Computed values

InCuPt2 in #123 was studied in PET-OMat-S (machine-learned potential), where its softest optical mode frequency at q = 0 (negative if unstable) equals 90.00 cm^-1. Cd3SeTe2 in #119 was studied in PBEsol, where its softest optical mode frequency at q = 0 (negative if unstable) equals 30.08 cm^-1. Within PBEsol, WTa2 in #139 is found to have a softest optical mode frequency at q = 0 (negative if unstable) of 149.4 cm^-1. Pb2HfGeN4 in Cm was studied in PBEsol, where its softest optical mode frequency at q = 0 (negative if unstable) equals 54.58 cm^-1. SnCd4Se2Te3 in R3m was studied in PBEsol, where its softest optical mode frequency at q = 0 (negative if unstable) equals 35.44 cm^-1. Within HSE12, CuCo3W2 in #166 is found to have a softest optical mode frequency at q = 0 (negative if unstable) of 109.2 cm^-1. Within r²SCAN, Pt5Ge in #12 is found to have a softest optical mode frequency at q = 0 (negative if unstable) of 16.22 cm^-1. Within PBEsol, Pd4Se in P-421c (-3% biaxial strain in the (001) plane) is found to have a softest optical mode frequency at q = 0 (negative if unstable) of 69.62 cm^-1. Cu2AuMg in #119 was studied in EAM (force field), where its softest optical mode frequency at q = 0 (negative if unstable) equals 87.78 cm^-1. Within MACE-MPA-0 (machine-learned potential), Hf2CoN2 in I4/mmm is found to have a softest optical mode frequency at q = 0 (negative if unstable) of 97.17 cm^-1. AgY in #194 was studied in HSE06, where its softest optical mode frequency at q = 0 (negative if unstable) equals 89.35 cm^-1. RuNb3 in #225 (at 10 GPa) was studied in CHGNet 0.3.0 (machine-learned potential), where its softest optical mode frequency at q = 0 (negative if unstable) equals 83.98 cm^-1. monoclinic HfO2 in P21/c (+2.25% shear strain between [001] and [010]) was studied in r²SCAN, where its softest optical mode frequency at q = 0 (negative if unstable) equals 111.3 cm^-1, its average electronic part of the relative permittivity equals 4.540 and its zero-frequency electronic refractive index (directional average) equals 2.131. Measurements on HfO2 (monoclinic, P21/c) find a refractive index of 2.03 (film, at 550 nm, spectroscopic ellipsometry). Measurements on unstrained HfO2 (phase not stated) find an electronic permittivity of 4 (from refractive index squared). Hf2ZrAl6 in P6/mmm was studied in PET-OMat-S (machine-learned potential), where its softest optical mode frequency at q = 0 (negative if unstable) equals 84.84 cm^-1. GaKS2 in #140 was studied in PET-MAD-S 1.6 (machine-learned potential), where its softest optical mode frequency at q = 0 (negative if unstable) equals 88.66 cm^-1. Within SevenNet-0 (machine-learned potential), As3BN4 in #215 is found to have a softest optical mode frequency at q = 0 (negative if unstable) of 125.5 cm^-1.